Calculated properties

1. SrCu2 (space group P6/mmm): r2SCAN theoretical band gap 0.00 eV
2. Ge3Si6C (space group R3m): r2SCAN theoretical band gap 0.00 eV
3. Au5SiP (space group P4/mmm): HSE06 theoretical band gap 0.00 eV
4. FeIn4Si5 (space group P3m1): r2SCAN theoretical band gap 0.00 eV
5. RbVOBr3Cl (space group P1): PBEsol theoretical band gap 0.81 eV
6. MnPd3Pt2 (space group Cmmm): r2SCAN theoretical band gap 0.00 eV
7. C8H18As2O4 (space group C2/m): DD-RSH-CAM theoretical band gap 7.85 eV
8. Na2TlHoI6 (space group R3): r²SCAN+rVV10 (remark: 4f levels left out) theoretical band gap 3.32 eV
9. Cd12Ge17B8O58 (space group P-4), on the r2SCAN structure: GLLB-SC theoretical band gap 4.13 eV; vs experimental value: Cd12Ge17B8O58 (phase not stated): band gap = 4.27 eV (powder)
10. CrPtPd6 (space group P4/mmm): HSE03 theoretical band gap 0.00 eV
11. ScZr3N (space group Pm-3m): HSE06 theoretical band gap 0.00 eV
12. rock-salt yttrium(III) nitride (space group Fm-3m): PBE0 theoretical band gap 1.73 eV; vs experimental value: band gap = 1.5 eV
13. Sr5MgS6 (space group C2/m): HSE06 theoretical band gap 3.54 eV
14. As2O3 (arsenious oxide) (space group P21), atomically thin sheet, 1-layer slab: r²SCAN+D3(BJ) theoretical band gap 4.21 eV; vs experimental value: bulk As2O3 (monoclinic, P21/c): band gap = 4.0 eV
15. Ta6CrRu5 (space group Cmmm): r2SCAN theoretical band gap 0.00 eV
16. CdZr2Mo (space group P4/mmm): LAK theoretical band gap 0.00 eV
17. CsNa2P (space group R3m), in the CsNa2As lattice: HSE06 theoretical band gap 0.55 eV
18. Ta4MoS10 (space group Cm): r²SCAN+rVV10 theoretical band gap 0.00 eV
19. MoW2Mn6Pt3 (space group C2/m): SOGGA11 theoretical band gap 0.00 eV
20. MgAl2Se4 (space group I-42m): r2SCAN theoretical band gap 2.69 eV
21. PbSnO3 (lead metastannate) (space group C2/m): HSE06 theoretical band gap 3.06 eV; vs experimental value: PbSnO3 (Fd-3m): band gap = 2.8 eV (powder, UV-vis diffuse reflectance)
22. Ba4GaBi8 (space group Pmm2): r²SCAN+rVV10 theoretical band gap 0.00 eV
23. Ag5Pd5Sn2 (space group Pmmm), ordered Pmmm structure with 33% unlike-atom pairs: r2SCAN theoretical band gap 0.00 eV
24. CoSi3P3 (space group P21): HSE06 theoretical band gap 1.89 eV; vs experimental value: band gap = 1.46 eV (powder, diffuse reflectance)
25. RbTlMgF4 (space group I4mm): HSE06 theoretical band gap 5.35 eV
26. Rb2HgSnSe4 (space group I-42m): HLE16 theoretical band gap 2.09 eV
27. La3Li2Sn2 (space group Immm), +2.4% equibiaxial strain in (001), other strain components zero: AM05 theoretical band gap 0.00 eV
28. AgZnGaS3 (space group I-42d): HSE06+D3 theoretical band gap 2.49 eV
29. Mg2AgGa5 (space group I4/mmm): r2SCAN theoretical band gap 0.00 eV
30. Ti4W (010) surface (space group P21/m), film 4.6 angstroms in thickness: HSE06 theoretical band gap 0.00 eV
31. Cs3AlO3 (space group P21/c): HSE06 theoretical band gap 3.77 eV
32. Ba2Si3 (space group Cmcm): HSE12s theoretical band gap 0.00 eV